1. hexagonal Sc2InTe (P63/mmc): DFT (r2SCAN) density of states within about 0.2 eV of the Fermi level 0.604 states/eV per atom, shear modulus (Hill average) 30.65 GPa, Young's modulus (Hill average) 78.90 GPa, elastic constant C11 83.34 GPa, elastic constant C12 37.93 GPa, elastic constant C13 56.59 GPa
2. tetragonal LaYSbO2 (I4mm): DFT (PBEsol) density of states within about 0.2 eV of the Fermi level 0.154 states/eV per atom, Drude plasma energy (mean over directions) 4.310 eV, Drude plasma energy (in the basal plane) 5.275 eV, Drude plasma energy (along c) 0.292 eV, resistivity times mean free path, ρλ (mean over directions) 25.84 10⁻¹⁶ Ω m², resistivity times mean free path, ρλ (in the basal plane) 17.25 10⁻¹⁶ Ω m²
3. tetragonal CeTi2B2 (I4/mmm): DFT (r2SCAN) density of states within about 0.2 eV of the Fermi level 1.174 states/eV per atom
4. (100)-oriented tetragonal WMnNi2 surface (I4/mmm), t_film = 3.5 Å: DFT (r2SCAN) density of states within about 0.2 eV of the Fermi level 0.883 states/eV per atom, spin polarisation near the Fermi level -19.66 %, largest spin moment on one atom 3.889 μB
5. Y3CoTe (P21/m): vdW-DF-cx density of states within about 0.2 eV of the Fermi level 0.791 states/eV per atom
6. trigonal RhNiCu (P3m1): WC density of states within about 0.2 eV of the Fermi level 1.207 states/eV per atom, mean Fermi velocity 2.935 10⁵ m/s, spin polarisation near the Fermi level -27.21 %, largest spin moment on one atom 0.662 μB
7. trigonal Sn6O (P-31m): r2SCAN-L density of states within about 0.2 eV of the Fermi level 0.589 states/eV per atom
8. monoclinic InAg2Sn4 (C2/m): DFT (PBEsol) density of states within about 0.2 eV of the Fermi level 0.466 states/eV per atom
9. MoPt4 (I4/m): DFT-LDA density of states within about 0.2 eV of the Fermi level 0.884 states/eV per atom
10. orthorhombic Ba2Cd2Au4ZnAg (C222): r2SCAN+SOC (remark: doubtful) density of states within about 0.2 eV of the Fermi level 0.395 states/eV per atom
11. monoclinic NaO3 (P21): OFR2 density of states within about 0.2 eV of the Fermi level 1.149 states/eV per atom
12. orthorhombic Y2Sn3 (Cmcm): hybrid DFT (HSE06) density of states within about 0.2 eV of the Fermi level 0.439 states/eV per atom
13. (10-11)-oriented hexagonal TaCo6Si6 surface (P6/mmm), t_film = 10.9 Å: DFT (PBEsol) density of states within about 0.2 eV of the Fermi level 0.640 states/eV per atom
14. C40 TiSi2 (P6222): revTPSS density of states within about 0.2 eV of the Fermi level 0.393 states/eV per atom
15. hexagonal MnB2 (P6/mmm), using the NbB2 cell parameters: TPSS density of states within about 0.2 eV of the Fermi level 0.445 states/eV per atom, mean Fermi velocity 2.846 10⁵ m/s, spin polarisation near the Fermi level 59.28 %, largest spin moment on one atom 3.049 μB [lab value: unstrained MnB2 (P6/mmm): ordered moment 2.6 μB (powder, for Mn, neutron diffraction)]
16. Cu3Au-type CrPt3, +0.75% isotropic strain within the (001) plane: LAK density of states within about 0.2 eV of the Fermi level 1.329 states/eV per atom, mean Fermi velocity 2.942 10⁵ m/s, spin polarisation near the Fermi level 48.88 %, largest spin moment on one atom 3.276 μB, energy relative to the unstrained cell 1.075 meV/atom, mean in-plane stress, positive in tension 1.641 GPa [lab value: unstrained CrPt3 (Pm-3m): ordered moment 2.88 μB (for Cr, polarized neutron diffraction)]
17. tetragonal MgScAl6 (P4/mmm), -0.5% isotropic strain within the (001) plane: MS-B86bl density of states within about 0.2 eV of the Fermi level 0.386 states/eV per atom, energy relative to the unstrained cell 0.477 meV/atom, mean in-plane stress, positive in tension -0.903 GPa
18. tetragonal Ca2VO4 (I4/mmm): DFT (PBEsol) density of states within about 0.2 eV of the Fermi level 0.309 states/eV per atom, spin polarisation near the Fermi level 81.32 %, largest spin moment on one atom 0.567 μB
19. NbNi2Cu (P4/mmm), on the lattice of NbIr2Cu: DFT (r2SCAN) density of states within about 0.2 eV of the Fermi level 1.169 states/eV per atom, mean Fermi velocity 1.858 10⁵ m/s, spin polarisation near the Fermi level 73.34 %, largest spin moment on one atom 0.604 μB
20. orthorhombic NpPt (Cmcm): optB88-vdW+SOC density of states within about 0.2 eV of the Fermi level 2.745 states/eV per atom, largest spin moment on one atom 3.227 μB, largest orbital moment on one atom, in size 3.262 μB
21. orthorhombic PdSn4 (Ccce), uniaxial [100] strain of +2%: vdW-DF-C09 (remark: doubtful) density of states within about 0.2 eV of the Fermi level 0.401 states/eV per atom